Simulation summary

We ran r2SCAN on Hf27P16 (hafnium phosphide) (Immm) and found that its magnetic moment per atom is 0.0 μB/atom.
When MnZn3Se4 (P-42m) is calculated with HSE06, the magnetic moment per atom is 0.0 μB/atom.
When Hg3AsS4Cl (P63mc) is calculated with r2SCAN+rVV10, the magnetic moment per atom is 0.0 μB/atom.
When CoNi2CuN (cobalt nickel copper nitride) (P4/mmm) is calculated with r2SCAN, the magnetic moment per atom is 0.5 μB/atom.
When RbSrBiO3 (rubidium strontium bismuth oxide) (P213) is calculated with r2SCAN, the magnetic moment per atom is 0.0 μB/atom.
Measurements on Fe0.75Pt0.25 (Pm-3m) find a saturation moment per atom of 2.15 μB. When the Fe-Pt compound Fe3Pt (P4/mmm) is calculated with LDA, the magnetic moment per atom is 2.1 μB/atom.
We ran r2SCAN on Rb2KAgF5 (rubidium potassium silver fluoride) (C2/m) and found that its magnetic moment per atom is 0.0 μB/atom.
When FeNi (alloy, Fm-3m) is measured, the saturation moment per atom is 1.64 μB (magnetic induction). When FeNi (P4/nmm) is calculated with r2SCAN, the magnetic moment per atom is 1.7 μB/atom.
We ran r2SCAN on the Fe-Zr-Ga compound FeZr2Ga2 (P4/mbm) and found that its magnetic moment per atom is 0.3 μB/atom.
We ran r2SCAN+rVV10 on Na2InNpSe4 (P2/m) and found that its magnetic moment per atom is 0.5 μB/atom.
When the Zr-Nb-V-Mo compound ZrNbV3Mo (R3m) is calculated with r2SCAN (remark: the magnetic order is undecided), the magnetic moment per atom is 0.0 μB/atom.
We ran r2SCAN on ScMnSi (P-62m) and found that its magnetic moment per atom is 0.0 μB/atom.
We ran r2SCAN+U on V2OF5 (P1) and found that its magnetic moment per atom is 0.1 μB/atom.
We ran r2SCAN+rVV10 on BiO2 (C2/c) and found that its magnetic moment per atom is 0.0 μB/atom.
We ran HSE06 on the Rh-Co-Ru-Ni compound RhCoRu2Ni2 (Cm) (under 16 GPa pressure) (remark: doubtful: the cell isn't fully relaxed) and found that its magnetic moment per atom is 1.0 μB/atom.
When the V-Co-Pt compound VCoPt3 (C2/c) is calculated with r2SCAN, the magnetic moment per atom is 0.0 μB/atom.
When MgNi2O3 (C2/c) is calculated with PBEsol (remark: not the ground state), the magnetic moment per atom is 0.6 μB/atom.
When Ti3V2Ge3 (titanium vanadium germanide) (P63/mcm) is calculated with r2SCAN, the magnetic moment per atom is 0.0 μB/atom.
We ran r2SCAN on the Sr-Ca-Ni compound SrCa2Ni9 (R-3m) and found that its magnetic moment per atom is 0.3 μB/atom.
When Li2HgSnSe4 (I-42m) is calculated with r2SCAN+rVV10, the magnetic moment per atom is 0.0 μB/atom.
We ran r2SCAN+rVV10 on C10H18Cu3N4O16P4 (P-1) and found that its magnetic moment per atom is 0.0 μB/atom.
We ran r2SCAN on HfV2O (Cmmm) and found that its magnetic moment per atom is 0.3 μB/atom.
When RaGdAuSe3 (radium gadolinium gold selenide) (Cmcm) is calculated with r2SCAN+rVV10, the magnetic moment per atom is 0.0 μB/atom.
When the Zr-Ni-In compound Zr2Ni9In (P4/mmm) is calculated with r2SCAN, the magnetic moment per atom is 0.0 μB/atom.
We ran LDA on the Re-Ni-Sn compound ReNiSn (F-43m) (constrained to the MnNiSn lattice) and found that its magnetic moment per atom is 0.4 μB/atom.
When the Ta-V-Mn compound TaV3Mn4 (Pmmm) is calculated with r2SCAN, the magnetic moment per atom is 0.2 μB/atom.
We ran r2SCAN+U on SrZnPuO5 (strontium zinc plutonium oxide) (C2/c) and found that its magnetic moment per atom is 0.0 μB/atom.
We ran r2SCAN+rVV10 on MnGeTe4 (P2/m) and found that its magnetic moment per atom is 0.5 μB/atom.
We ran r2SCAN on LiRuPdSb (lithium ruthenium palladium antimonide) (P4/nmm) and found that its magnetic moment per atom is 0.0 μB/atom.
When Mn2Mo3O8 (P63mc) is calculated with r2SCAN+U (remark: in its own antiferromagnetic order), the magnetic moment per atom is 0.0 μB/atom.
When RuTa2O7 (ruthenium tantalum oxide) (Pmmm) is calculated with r2SCAN+rVV10, the magnetic moment per atom is 0.0 μB/atom.
We ran r2SCAN on the Ti-Mn-Pt-In compound TiMnPtIn (F-43m) (constrained to the TiMnPtAl lattice) (remark: doubtful) and found that its magnetic moment per atom is 0.5 μB/atom.